Simulation summary

r2SCAN+U predicts that triclinic CoLa2O6Sr (P-1) has a net spin moment of 0.00 μ_B/atom.
r2SCAN+U predicts that AgCoF5 (C2/m) has a net spin moment of 0.00 μ_B/atom.
r2SCAN+rVV10 predicts that monoclinic AgCeNaSe3 (P21/m) has a net spin moment of 0.00 μ_B/atom.
r2SCAN gives monoclinic Ag3VO4 (silver orthovanadate) (C2) a net spin moment of 0.00 μ_B/atom.
vdW-DF-cx gives rhombohedral FeIr3 (R-3m) a net spin moment of 0.77 μ_B/atom.
r2SCAN+rVV10 predicts that orthorhombic MnPaRbS3 (Cmcm) has a net spin moment of 0.50 μ_B/atom.
r2SCAN+rVV10 predicts that orthorhombic BiO5RhZn2 (Cmcm) has a net spin moment of 0.00 μ_B/atom.
r2SCAN gives trigonal BiO6PuSr (P-31c) a net spin moment of 0.00 μ_B/atom.
r2SCAN predicts that orthorhombic GaIn2La8 (Immm) has a net spin moment of 0.00 μ_B/atom.
r2SCAN predicts that monoclinic BaCo2N3Nb (Cm) has a net spin moment of 0.22 μ_B/atom.
Measurements on FeNi2 (alloy, Fm-3m) find a saturation moment per atom of 1.444 μB (2 K, SQUID). r2SCAN gives monoclinic FeNi2 (C2/m) a net spin moment of 1.48 μ_B/atom.
r2SCAN gives trigonal BiCl6KMn (P312) (FM) a net spin moment of 0.56 μ_B/atom.
r2SCAN+rVV10 gives hexagonal Bi3CuTi5 (P63/mcm) a net spin moment of 0.00 μ_B/atom.
r2SCAN predicts that rhombohedral B6ScTi2 (R-3m) has a net spin moment of 0.00 μ_B/atom.
r2SCAN+U predicts that monoclinic Br6PuTl3 (P21/c) has a net spin moment of 0.50 μ_B/atom.
r2SCAN gives hexagonal N36NaSi18Ti2W7 (P-6m2) a net spin moment of 0.02 μ_B/atom.